Computed values

compound, symmetry, case, measured, method, remark, computed band gap [eV]
monoclinic MgTa5O12 (magnesium tantalum oxide), C2, in the unit cell of MgV5O12, -, r2SCAN+D3(BJ)-ATM, "doubtful: a missing or small moment may come from starting with too little spin, or none", 0.00
monoclinic intermetallic Ca2Ir2ZnSn3, Cm, -, -, HSE, -, 0.00
rhombohedral Al4NPSb2, R3m, -, -, r²SCAN, -, 0.00
TiNiPdSn, F-43m, -, -, HSE, -, 0.00
monoclinic Rb4HClBr2, P2/m, -, -, r2SCAN-L, -, 3.97
rhombohedral NiZnCl6 (nickel zinc chloride), R-3, in the unit cell of NiCuCl6, -, HSE, -, 1.23
monoclinic C6H4BBrO2, C2/c, "(001) biaxial strain, ε_∥ = -2.25%, ε_⊥ = 0", -, HSE06+D3, -, 4.74
hexagonal silver aluminate, P6_3/mmc, under +4.5% shear between [0001] and [11-20], "AgAlO2 (Pna21): optical gap = 2.8 eV (give or take 0.1, at an unstated temperature, by diffuse reflectance, on a powder)", SOGGA11, -, 1.54